First-principles data

Cs2PbO2 (space group No. 2) (T/K = 300) was studied in r2SCAN+rVV10, where its cubic forces at classical thermal displacements percent of harmonic equals 25, its four phonon percent of heat carrying phonons scattering equals 13 and its tunnelling percent of conductivity equals 24. monoclinic Ga2S3 was studied in hybrid DFT (HSE06), where its bulk modulus in HSE06 equals 34 GPa, its shear modulus in HSE06 equals 25 GPa and its Young's modulus in HSE06 equals 61 GPa. In experiments on it, the bulk modulus is 49 GPa (powder, high-pressure X-ray diffraction data of Lai et al.). Within r2SCAN+U, Ni3FeSe4 (space group No. 215) (remark: without LO-TO splitting) is found to have a top optical phonon of 284 cm-1. ordered Ge0.125Si0.875O2 (space group No. 152) was studied in DFT (r2SCAN), where its electron mass (in the ab plane) equals 0.58 m_e and its electron mass (along c) equals 0.57 m_e. Within HSE06 + spin-orbit coupling, mobile electrons in Sr6TeSe2S3 (space group No. 12) is found to have a Seebeck coefficient at 900 K (doping 1e+18 per cm³) of -630 μV/K, a Seebeck coefficient at 900 K (doping 1e+19 per cm³) of -432 μV/K, a Seebeck coefficient at 900 K (doping 1e+20 per cm³) of -239 μV/K and a Seebeck coefficient at 900 K (doping 1e+21 per cm³) of -79 μV/K. LiCdSb (space group No. 216) was studied in r2SCAN+rVV10, where its mean phonon frequency (Li) equals 246 cm-1, its mean phonon frequency (Cd) equals 90 cm-1 and its mean phonon frequency (Sb) equals 110 cm-1. a MoSeS/Mo0.75W0.25S2 heterobilayer was studied in r2SCAN+rVV10, where its binding energy equals 17.60 meV/Å², its spacing equals 3.388 Å and its interface dipole equals 0.027 eV. CuNb13O33 (space group No. 12) was studied in DFT (r2SCAN), where its field gradient Vzz (Cu) equals -9.44 ×10²¹ V/m², its field gradient's asymmetry (Cu) equals 0.08, its quadrupole coupling size (Cu) equals 50.2 MHz and its highest NQR line (Cu) equals 25.1 MHz. K3GdF6 (space group P21/c) was studied in DFT (r2SCAN), where its net moment equals 0.70 μB/atom. KNpV2O8 (space group No. 12) was studied in DFT (r2SCAN), where its electron density of states mass equals 2.2 m_e, its effective density of conduction states at 300 K equals 8.1e+19 per cm³, its distance to the next conduction band of its spin equals 0.23 eV, its distance to the conduction bottom of the other spin equals 0.68 eV, its hole mass equals 30 m_e and its hole density of states mass equals 13 m_e. Within DFT (r2SCAN), Ta4RhSi (space group No. 124) is found to have an interband ε2 (3 eV) of 19 and an interband ε2 (5 eV) of 13. Nb3Sb (space group No. 223) was studied in DFT (r2SCAN), where its net moment equals 0.00 μB/atom. Within DFT (r2SCAN), Cu2TaGe (space group No. 123) is found to have a mean Bader charge (Cu) of -0.26 e, a mean Bader charge (Ta) of 1.11 e and a mean Bader charge (Ge) of -0.59 e. Within DFT (r2SCAN), La3SiN4F (space group Pnma) is found to have a rms displacement along one axis at 0 K (La) of 0.033 Å, a rms displacement along one axis at 0 K (Si) of 0.040 Å, a rms displacement along one axis at 0 K (N) of 0.060 Å and a rms displacement along one axis at 0 K (F) of 0.069 Å. CsLi2As (space group No. 166) was studied in DFT (PBEsol), where its elastic constant C13 equals 0.54 GPa, its elastic constant C33 equals 39.26 GPa, its elastic constant C44 equals 4.76 GPa and its Poisson's ratio (Hill average) equals 0.226. C11H12N4O8Zn2 (space group No. 2) was studied in hybrid DFT (HSE06), where its calculated least direct gap equals 3.24 eV and its calculated band gap with spin-orbit coupling equals 3.23 eV. MnNi2RhN (space group No. 123) was studied in DFT (r2SCAN), where its energy of formation equals -0.15 eV/atom. Within DFT (r2SCAN), AgSn12Si16P3 (space group No. 1) is found to have a bulk modulus of 66 GPa. Within r2SCAN+U, MgCrV(PO4)2F2 (space group P-1) (at 300 K) is found to have a lattice thermal conductivity of 7.9 W/(m K), an isotopically pure lattice thermal conductivity of 7.9 W/(m K), a lattice thermal conductivity in 100 nm grains of 6.1 W/(m K), a lattice thermal diffusivity of 3.3 mm²/s, an isochoric heat capacity of 2.39 MJ/(m³ K) and a heat capacity weighted anharmonic linewidth percent of frequency of 1.6. Ti5TaAl2C4 (space group No. 164) was studied in HISS, where its calculated band gap equals 0.00 eV. Na2MnBr2Cl2 (space group No. 65) was studied in r2SCAN+U+rVV10, where its nearest neighbours (Mn–Cl) equals 2.56 Å, its nearest neighbours (Mn–Br) equals 2.71 Å and its nearest neighbours (Na–Cl) equals 2.77 Å. CsRb3K2As2 (space group P3m1) (-2% uniaxial strain along [0001]) was studied in DFT (LDA), where its density of states within about 0.2 eV of the Fermi level equals 0.617 states/eV per atom. Within DFT (r2SCAN), Zr2FePdBi2 (space group No. 122) (remark: signs depend on the cell's orientation) is found to have an electrons' part of the Pockels coefficient (r63) of -1.09 pm/V and an electrons' part of the Pockels coefficient (r41) of -1.08 pm/V. The (010) surface of Sc6IrAg5 (space group Cmmm) (21.4 Å film) was studied in DFT (PBEsol), where its calculated band gap equals 0.00 eV. CaMgPd2Si2 (space group No. 164) was studied in GAM, where its density of states within about 0.2 eV of the Fermi level equals 0.416 states/eV per atom. Within DFT (r2SCAN), Mg18Ti6O23 (space group Pmmm) is found to have an energy of formation of -2.83 eV/atom. Within DFT (r2SCAN), GdZr6NbO16 (space group No. 1) is found to have a shear modulus of 65 GPa and a Young's modulus of 170 GPa. ordered GaSb0.5P0.5 (space group No. 122) was studied in QSGW with the vertex, where its band gap by QSGW with the vertex equals 1.78 eV and its least direct gap by QSGW with the vertex equals 1.82 eV. A neutral Te-on-Se antisite (site 6 of 6) in Hf2Se3Te (space group P3m1) (36-atom cell, from the pure elements) was studied in HSE06+D3(BJ) (remark: doubtful: it includes the strain energy of another functional's geometry), where its defect formation energy equals 0.81 eV. Within r2SCAN+rVV10, TlPaCl6 (space group No. 12) is found to have an energy above hull of 0.0 meV/atom, a cohesive energy of 4.10 eV/atom, a density of 4.45 g/cm³ and a formation energy with spin-orbit coupling of -1.949 eV/atom. Within DFT (r2SCAN), NbAlMo6 (space group No. 123) (+1.5% (001) biaxial strain) is found to have a calculated band gap of 0.00 eV. ScMg4Cu5 (space group No. 123) was studied in DFT (r2SCAN), where its electrons per atom (filled shells, Sc 3d) equals 2.0, its band centre from the Fermi level (filled shells, Sc 3d) equals -1.92 eV, its electrons per atom (filled shells, Cu 3d) equals 9.8 and its band centre from the Fermi level (filled shells, Cu 3d) equals -3.19 eV.